PBEsol predicts that HfNiGe (F-43m) has an atomic volume of 16.1 Å³/atom.
PBEsol predicts that Au3CsSe2 (P-3m1) has an atomic volume of 29.6 Å³/atom. As measured, it has a volume of 29.64 Å³/atom (diffraction).
PBE gives B4O5S (C2) an atomic volume of 30.5 Å³/atom.
r2SCAN predicts that F13Na5Zr2 (C2/m) has an atomic volume of 13.2 Å³/atom. Experimentally, it has a volume of 13.34 Å³/atom (diffraction).
r2SCAN gives B2 LiMg an atomic volume of 20.2 Å³/atom.
r2SCAN gives NpCdPb2 (P4/mmm) an atomic volume of 27.1 Å³/atom.
HSE06 gives O4PbSe (P21/c) an atomic volume of 15.4 Å³/atom. In the lab, it shows a volume of 14.95 Å³/atom (diffraction).
r2SCAN+rVV10 gives Hg3S2Te (Imm2) an atomic volume of 28.4 Å³/atom.
r2SCAN predicts that Co2Mn2Si4Th3 (Immm) has an atomic volume of 18.6 Å³/atom.
r2SCAN+rVV10 gives Heusler Cu2InTi (Fm-3m) an atomic volume of 14.7 Å³/atom. Experimentally, it has a volume of 15.05 Å³/atom (diffraction).
HSE06 gives Bi2LiO6Os (R3) an atomic volume of 12.9 Å³/atom.
r2SCAN predicts that Co2O6PtSr (C2/m) has an atomic volume of 12.7 Å³/atom.
r2SCAN gives Li3BiBr6 (R3) an atomic volume of 26.7 Å³/atom.
r2SCAN+D3(BJ) predicts that rock-salt KCl (Fm-3m) has an atomic volume of 30.2 Å³/atom. Measurements on it find a volume of 30.94 Å³/atom (diffraction).
r2SCAN predicts that H2MgNi (P4/mmm) has an atomic volume of 8.4 Å³/atom.
PBEsol gives LiGa3 (Pm-3m) an atomic volume of 15.9 Å³/atom.